Computed values

| crystal | space group | system | functional | remark | highest phonon wavenumber at q = 0 (without LO–TO splitting) [cm⁻¹] | measured |
|---|---|---|---|---|---|---|
| Be$_{3}$Cd$_{2}$Zn$_{2}$Se$_{7}$ | R3m, rhombohedral | - | DFT-PBEsol | without LO-TO splitting | 546 | - |
| ordered Hg$_{0.5}$Zn$_{0.5}$GeBi$_{2}$ | I$\bar{4}$, tetragonal | - | DFT-PBEsol | without LO-TO splitting | 184 | - |
| BaSi4O9 | P-6c2 | - | DFT-r2SCAN | without LO-TO splitting | 1176 | - |
| ordered Cd$_{0.25}$Hg$_{0.5}$Zn$_{0.25}$S | Cm, monoclinic | -0.5% uniaxial strain along [100] | DFT-HSE06 | without LO-TO splitting | 312 | - |
| ZnCd2S2Se | Imm2 | - | DFT-r2SCAN | without LO-TO splitting | 297 | - |
| Ni6Al5Ge | Cmmm | - | DFT-PBEsol | without LO-TO splitting | 364 | - |
| cubic boron arsenide | - | -3% uniaxial strain along [001] | DFT-HSE06 | without LO-TO splitting | 729 | unstrained BAs (zinc blende, F-43m): highest zone-centre phonon 697.7 cm⁻¹ (single crystal, Raman spectroscopy) |
| Ag$_{2}$SrSnCl$_{6}$ | R3, rhombohedral | - | PBE0 | without LO-TO splitting | 219 | - |
| vacancy-ordered double perovskite Rb2SnBr6 | Fm-3m | - | DFT-PBEsol | without LO-TO splitting | 211 | - |
| Cu2Ag | P4/nmm | - | DFT-PBEsol | without LO-TO splitting | 237 | - |
| ordered ZnSe$_{0.75}$Te$_{0.25}$ | Cm, monoclinic | - | PBEsol+D3 | without LO-TO splitting | 243 | - |
| PdNi$_{2}$CoIn$_{2}$ | Cmmm, orthorhombic | - | PET-OMat-S (machine-learned potential) | without LO-TO splitting | 260 | - |
| Au$_{3}$Ag$_{4}$In$_{2}$ | C2/m, monoclinic | - | DFT-r2SCAN | without LO-TO splitting | 137 | - |
| NaY(PO4)F | C2/m | - | DFT-r2SCAN | without LO-TO splitting | 1085 | - |
| BaMg$_{3}$Sn$_{2}$ | C2/m, monoclinic | - | DFT-r2SCAN | without LO-TO splitting | 287 | - |
| Sr$_{2}$Ca$_{3}$Pt$_{2}$ | C2/m, monoclinic | - | DFT-HSE06 | without LO-TO splitting | 207 | - |
| Fe3Al2B2 | Cmmm | - | DFT-r2SCAN | without LO-TO splitting | 891 | - |
| zinc blende mercury selenide | - | -0.5% uniaxial strain along [111] | MACE-MPA-0 (machine-learned potential) | without LO-TO splitting | 105 | unstrained HgSe (F-43m): highest zone-centre phonon 133 cm⁻¹ (90 K, Raman scattering) |
| Hf4RhIn | P4/mmm | +2.4% biaxial strain in the (001) plane | DFT-PBEsol | without LO-TO splitting | 172 | - |
| Mo$_{2}$WB$_{6}$ | R$\bar{3}$m, rhombohedral | - | DFT-HSE06 | without LO-TO splitting | 903 | - |
| BiGaTe$_{3}$ | Cmc2$_{1}$, orthorhombic | - | r2SCAN+D3(BJ) | without LO-TO splitting | 227 | - |
| CoTeO$_{4}$ | P2/m, monoclinic | - | r2SCAN+U+rVV10 | without LO-TO splitting | 694 | - |
| C$_{14}$H$_{16}$N$_{2}$O$_{6}$ | P$\bar{1}$, triclinic | - | rVV10 | without LO-TO splitting | 3515 | - |
| lithium vanadyl silicate | P4/nmm, tetragonal | - | r2SCAN+U | without LO-TO splitting | 1004 | - |